Computed values

At the DFT (PBEsol) level, permingeatite (Cu3SbSe4) shows a V/N of 22.2 Å3/atom. Experiment gives Cu3SbSe4 (I-42m) a volume of 22.59 Å³/atom (diffraction). According to r2SCAN+rVV10, tetragonal Cu3AsTe4 in I-42m, no. 121 has a bulk elastic modulus of 60 GPa. According to rVV10, monoclinic SrPb2O2Cl2 in C2/m, no. 12 has a V/N of 24.5 Å3/atom. At the DFT (r2SCAN) level, La2AgIn7 in P4mm shows an imaginary part of the dielectric constant due to interband transitions at 0.5 eV of 85, an imaginary part of the dielectric constant due to interband transitions at 0.75 eV of 62, an imaginary part of the dielectric constant due to interband transitions at 1 eV of 52, an imaginary part of the dielectric constant due to interband transitions at 1.25 eV of 37, an imaginary part of the dielectric constant due to interband transitions at 1.5 eV of 33 and an imaginary part of the dielectric constant due to interband transitions at 2 eV of 28. At the r2SCAN+rVV10 level, zinc hafnium indium oxide glass (Zn0.73Hf0.19In0.08O1.23) (remark: a learned potential made the glass) shows a mean Z*_Hf of 4.83 e, a mean Z*_In of 3.21 e, a mean Z*_O of -2.21 e and a mean Z*_Zn of 2.11 e. At the DFT (r2SCAN) level, monoclinic Pd8SiSb2 in C2/m, no. 12 shows a bulk elastic modulus of 153 GPa. At the r2SCAN+rVV10 level, monoclinic C8H3F2MnO5 in P2_1/c, no. 14 shows a 3d orbital population per Mn atom (occupied states) of 6.0, a band center ε_3d − E_VBM of occupied Mn states of -1.72 eV, a 1s orbital population per H atom (occupied states) of 0.7, a band center ε_1s − E_VBM of occupied H states of -5.52 eV, a 2p orbital population per C atom (occupied states) of 2.3 and a band center ε_2p − E_VBM of occupied C states of -5.11 eV. According to DFT (PBEsol), orthorhombic VPtSi in Pnma, no. 62 (remark: not the ground state) has a formation energy per atom of -0.69 eV/atom. At the DFT (r2SCAN) level, monoclinic BaLa2Co in C2/m, no. 12 shows an energy above the convex hull of 89 meV/atom, a cohesive energy Ec of 3.61 eV/atom and a ρ of 5.28 g/cc. According to HISS, Pt3O8 in R-3 has a density of states within about 0.4 eV of the Fermi energy of 0.326 states/eV per atom. According to DFT (r2SCAN), LaPtGa in Pnma has a (ρλ)_max (worst transport axis) of 27.2 ×10⁻¹⁶ Ω m². At the r2SCAN+rVV10 level, AgMg2InSe4 in Cm (at 300 K) shows a frequency at 50% cumulative lattice thermal conductivity for 100 nm grains of 59 1/cm and a frequency at 90% cumulative lattice thermal conductivity for 100 nm grains of 101 1/cm.